{"formula": "monoclinic Mn2Ti2O7", "sg": "No. 12", "xc": "r²SCAN+U", "energy above the convex hull [meV atom⁻¹]": 123, "density ρ [g/cm^3]": 3.87}
{"formula": "monoclinic GdBiO4", "sg": "No. 14", "xc": "r²SCAN", "energy above the convex hull [meV atom⁻¹]": 0.0, "cohesive energy (E_coh) [eV/atom]": 5.10, "density ρ [g/cm^3]": 8.64, "formation energy with SOC [eV/atom]": -2.079}
{"formula": "monoclinic NpBr6Cl", "sg": "No. 12", "xc": "r²SCAN+rVV10", "energy above the convex hull [meV atom⁻¹]": 102, "cohesive energy (E_coh) [eV/atom]": 2.88, "density ρ [g/cm^3]": 4.09, "formation energy with SOC [eV/atom]": -1.003}
{"formula": "Cd4Te3Se", "sg": "Pmm2", "xc": "r²SCAN+rVV10", "energy above the convex hull [meV atom⁻¹]": 8, "cohesive energy (E_coh) [eV/atom]": 2.50, "density ρ [g/cm^3]": 5.74, "formation energy with SOC [eV/atom]": -0.555}
{"formula": "tetragonal Ca3Mn2O7", "xc": "r²SCAN+U", "energy above the convex hull [meV atom⁻¹]": 24, "density ρ [g/cm^3]": 4.29}
{"formula": "trigonal KTlReBr6", "sg": "No. 163", "xc": "r²SCAN+rVV10", "energy above the convex hull [meV atom⁻¹]": 90, "cohesive energy (E_coh) [eV/atom]": 3.10, "density ρ [g/cm^3]": 4.85, "formation energy with SOC [eV/atom]": -0.833}
{"formula": "trigonal LaYTeO6", "sg": "No. 163", "xc": "r²SCAN", "energy above the convex hull [meV atom⁻¹]": 81, "cohesive energy (E_coh) [eV/atom]": 5.72, "density ρ [g/cm^3]": 5.58, "formation energy with SOC [eV/atom]": -2.676}
{"formula": "monoclinic BaCuGaP2", "sg": "No. 12", "xc": "r²SCAN", "energy above the convex hull [meV atom⁻¹]": 45, "cohesive energy (E_coh) [eV/atom]": 3.81, "density ρ [g/cm^3]": 4.96}
{"formula": "monoclinic CrPaS4", "sg": "No. 15", "xc": "r²SCAN", "energy above the convex hull [meV atom⁻¹]": 48, "cohesive energy (E_coh) [eV/atom]": 5.03, "density ρ [g/cm^3]": 4.92, "formation energy with SOC [eV/atom]": -1.427}
{"formula": "triclinic Yb2Cu3(TeO3)4Cl4", "sg": "No. 2", "xc": "r²SCAN+U+rVV10", "remark": "One compound that might be among its lowest competing phases, Yb3Cu3(TeO3)4Cl6 (from the Materials Project, space group P2/c, with 56 atoms in its primitive cell), went uncalculated, so the energy above the hull may be too low", "energy above the convex hull [meV atom⁻¹]": 0.0}
{"formula": "tetragonal SrCaF4", "sg": "No. 123", "xc": "r²SCAN", "energy above the convex hull [meV atom⁻¹]": 16, "cohesive energy (E_coh) [eV/atom]": 5.46, "density ρ [g/cm^3]": 3.81}
{"formula": "tetragonal SrYbH2Cl2", "sg": "No. 99", "xc": "r²SCAN", "energy above the convex hull [meV atom⁻¹]": 44, "cohesive energy (E_coh) [eV/atom]": 3.59, "density ρ [g/cm^3]": 5.18, "formation energy with SOC [eV/atom]": -1.720}
{"formula": "monoclinic C10H18I2O4Sn", "sg": "No. 15", "xc": "r²SCAN+rVV10", "energy above the convex hull [meV atom⁻¹]": 130, "cohesive energy (E_coh) [eV/atom]": 4.28, "density ρ [g/cm^3]": 2.37, "formation energy with SOC [eV/atom]": -0.371}
{"formula": "orthorhombic LiYSiO4", "sg": "No. 62", "xc": "r²SCAN", "energy above the convex hull [meV atom⁻¹]": 16, "cohesive energy (E_coh) [eV/atom]": 6.36, "density ρ [g/cm^3]": 3.73}
{"formula": "triclinic Sr2Te2S5", "sg": "No. 2", "xc": "r²SCAN+rVV10", "energy above the convex hull [meV atom⁻¹]": 86, "cohesive energy (E_coh) [eV/atom]": 3.75, "density ρ [g/cm^3]": 3.97, "formation energy with SOC [eV/atom]": -1.050}
{"formula": "Ba3CeNi2O8", "sg": "P-3m1", "xc": "r²SCAN+U", "energy above the convex hull [meV atom⁻¹]": 113, "density ρ [g/cm^3]": 5.72}
{"formula": "K2Hg2CdTe4", "sg": "C2/m", "xc": "r²SCAN+rVV10", "energy above the convex hull [meV atom⁻¹]": 47, "cohesive energy (E_coh) [eV/atom]": 2.24, "density ρ [g/cm^3]": 6.14, "formation energy with SOC [eV/atom]": -0.613}
{"formula": "trigonal GeSiAsP", "sg": "No. 156", "xc": "r²SCAN+rVV10", "energy above the convex hull [meV atom⁻¹]": 53, "cohesive energy (E_coh) [eV/atom]": 3.93, "density ρ [g/cm^3]": 3.83}
{"formula": "orthorhombic Ba2LaInSe5", "sg": "No. 36", "xc": "r²SCAN+rVV10", "energy above the convex hull [meV atom⁻¹]": 3, "cohesive energy (E_coh) [eV/atom]": 4.71, "density ρ [g/cm^3]": 5.52}
{"formula": "monoclinic Am3NbO6", "sg": "No. 14", "xc": "r²SCAN", "energy above the convex hull [meV atom⁻¹]": 11, "cohesive energy (E_coh) [eV/atom]": 6.12, "density ρ [g/cm^3]": 10.53, "formation energy with SOC [eV/atom]": -3.082}
{"formula": "triclinic Sr3LaMn2Ti2O12", "sg": "No. 1", "xc": "r²SCAN+U", "energy above the convex hull [meV atom⁻¹]": 10, "density ρ [g/cm^3]": 5.65}
{"formula": "monoclinic Tl2Cu3RuF12", "sg": "No. 12", "xc": "r²SCAN", "energy above the convex hull [meV atom⁻¹]": 19, "cohesive energy (E_coh) [eV/atom]": 3.75, "density ρ [g/cm^3]": 5.44, "formation energy with SOC [eV/atom]": -1.909}
{"formula": "FrSnP", "sg": "P63mc", "xc": "r²SCAN+rVV10", "energy above the convex hull [meV atom⁻¹]": 29, "density ρ [g/cm^3]": 6.04, "formation energy with SOC [eV/atom]": -0.399}
{"formula": "cubic barium aluminum tantalate", "sg": "No. 225", "xc": "r²SCAN", "energy above the convex hull [meV atom⁻¹]": 0.0, "cohesive energy (E_coh) [eV/atom]": 6.57, "density ρ [g/cm^3]": 7.58, "formation energy with SOC [eV/atom]": -3.297}